Simulation summary

r²SCAN+rVV10 predicts that BiRh3S6 (P63/m) has a calculated least direct gap of 0.44 eV.
HSE06 gives tetragonal Sr2GaTaO6 (I4/m) a calculated least direct gap of 5.69 eV.
GW (G0W0@r²SCAN) gives Cd4Te3Se (P-43m) a calculated least direct gap of 1.62 eV, a quasiparticle weight at valence top of 0.77, a quasiparticle weight at conduction bottom of 0.80, a calculated band gap with spin-orbit coupling of 1.39 eV and a calculated least direct gap with spin-orbit coupling of 1.39 eV.
r²SCANh gives BiNbO4 (Cc) a calculated least direct gap of 4.06 eV, a calculated band gap with spin-orbit coupling of 3.51 eV, a density of 7.33 g/cm³ and an energy above competing phases of 27 meV/atom. When BiNbO4 (P-1) is measured, the band gap is 3.36 eV (powder, diffuse reflectance). When BiNbO4 (phase not stated) is measured, the band gap is 3.5 eV and the density is 7.297 g/cm³ (from XRD lattice parameters).
HSE06 predicts that monoclinic CaSnTe2 (C2/c) has a calculated least direct gap of 1.80 eV and a calculated band gap with spin-orbit coupling of 1.57 eV.
HSE06 gives U3Ni3Sb4 (I-43d) a calculated least direct gap of 1.15 eV. As measured, U3Ni3Sb4 (I-43d) has a band gap of 0.27 eV (Y3Au3Sb4 type, polycrystal, thermal gap from exp(Eg/2kT) fit above about 230 K, resistivity and Hall effect).
GW (G0W0@r²SCAN) predicts that monoclinic YAg(CO3)2 (C2/c) has a calculated least direct gap of 6.01 eV, a quasiparticle weight at valence top of 0.79, a quasiparticle weight at conduction bottom of 0.84, a calculated band gap with spin-orbit coupling of 5.98 eV and a calculated least direct gap with spin-orbit coupling of 5.98 eV.
r²SCAN+rVV10 gives orthorhombic RbTlAu2S2 (Amm2) a calculated least direct gap of 1.41 eV and a calculated band gap with spin-orbit coupling of 1.19 eV.
RPBE predicts that Ba2BiInS5 (Cmc21) has a calculated least direct gap of 1.90 eV.
r²SCANh predicts that monoclinic Ca5(BO3)3F (Cm) (at the r2SCAN geometry) has a calculated least direct gap of 5.77 eV.
HSE06 predicts that rhombohedral La7TcBr12 (R-3) has a calculated least direct gap of 0.39 eV.
HSE06 gives monoclinic Bi2SiO5 (C2/c) a calculated least direct gap of 4.27 eV, a calculated band gap with spin-orbit coupling of 3.73 eV and a calculated least direct gap with spin-orbit coupling of 3.77 eV.
HSE06 gives monoclinic C8H8CuN10O4 (P21/c) a calculated least direct gap of 3.55 eV.
HSE06 predicts that triclinic Nb7O13 (P-1) has a calculated least direct gap of 0.40 eV.
HSE06 predicts that NaAl(SeO4)2 (C2/m) has a calculated least direct gap of 5.60 eV.
G0W0@r²SCAN, plus r²SCAN's shift by spin-orbit coupling gives cubic spinel ZnGa2O4 (at the r2SCAN geometry) a calculated least direct gap of 5.23 eV.